Crystal & Space group & System & Method & Remark & Result & observed \\
\hline
AgFeO2 & C2/c & (001) surface, 9.9 Å film & HSE06 & doubtful: the run may have ended in a false, metastable or unconverged electronic or spin state & largest spin moment on one atom 2.562 μB & - \\
MgCoO2 & P4/mmm & - & HSE06 & not the ground state & largest spin moment on one atom 2.722 μB & - \\
CaHSBr & P63mc & bromine-site selenium, 1 out of 18 & B3LYP & doubtful: differences from other cells or methods may come from unequal k-meshes, smearings or other settings & largest spin moment on one atom 0.508 μB & - \\
FrFeF6 & R-3m & in the FrRuF6 lattice & r2SCAN & doubtful: two programs disagree under PBEsol & largest spin moment on one atom 2.416 μB & - \\
HNiOF & R3m & noncollinear tetrahedral spin configuration & PBEsol & - & largest spin moment on one atom 1.559 μB; energy relative to the parallel start 7.656 meV per Ni atom & - \\
spinel MgV2O4 & - & uniaxial strain ε = -1.6% along [001] & HSE06 & not the ground state & largest spin moment on one atom 1.865 μB & MgV2O4 (Fd-3m): ordered moment = 0.47 μB (for V, the component along c, at a low temperature, by neutron diffraction, on a single crystal) \\
TmInTe2 & R-3m & - & HSEsol & - & largest spin moment on one atom 1.907 μB & - \\
Zr5Mn4Ru & P4/mmm & - & LDA & - & largest spin moment on one atom 0.701 μB & - \\